DFT results

r2SCAN run on tetragonal PtIr2Ti (P4/mmm), 193Ir nuclear gamma resonance (NGR) spectrum finished: isomer shift against Ir metal (Ir) = 0.45 mm/s
DD-r2SCANH run on trigonal SnHf2S4Se2 (P-3m1), +1.8% [0001]/[1-100] shear strain finished: calculated band gap = 1.49 eV
r2SCAN run on Sr2Nb2O7 (Cmc21) (remark: has imaginary modes) finished: most imaginary phonon frequency = -53 cm-1, highest phonon frequency = 878 cm-1, highest longitudinal phonon frequency at gamma = 868 cm-1
r2SCAN run on orthorhombic Hf4BN2 (Cmcm) finished: quadrupole coupling size (N) = 0.499 MHz, highest NQR line (N) = 0.419 MHz
r2SCAN run on rhombohedral CrAgSe2 (R3m) finished: shear modulus = 25.8 GPa, Young's modulus = 69.0 GPa, Poisson ratio = 0.34, density = 6.23 g/cm³, hydrostatic bulk modulus = 69.4 GPa, universal anisotropy index = 0.78 [experiment: bulk modulus 57.8 GPa (roughly, at room temperature, from ultrasonic speeds of sound)]
a learned potential run on melt-quenched amorphous silicon tantalum oxide (Si0.89Ta0.11O2.055) finished: density = 2.734 g/cm³, number density = 64.704 atoms/nm³, mean coordination of the cations = 4.114
r2SCAN+rVV10 run on monoclinic AuF (P21/m), absolute temperature 600 K finished: median speed (heat carriers along the best direction) = 2.0 km/s, median lifetime (heat carriers along the best direction) = 4.8 ps
r2SCAN+rVV10 run on triclinic C14H30N4O10 (P-1) finished: electron mass (at 20° from the normal to the bc plane) = 17 m_e, electron mass (at 21° from [1−10]) = 38 m_e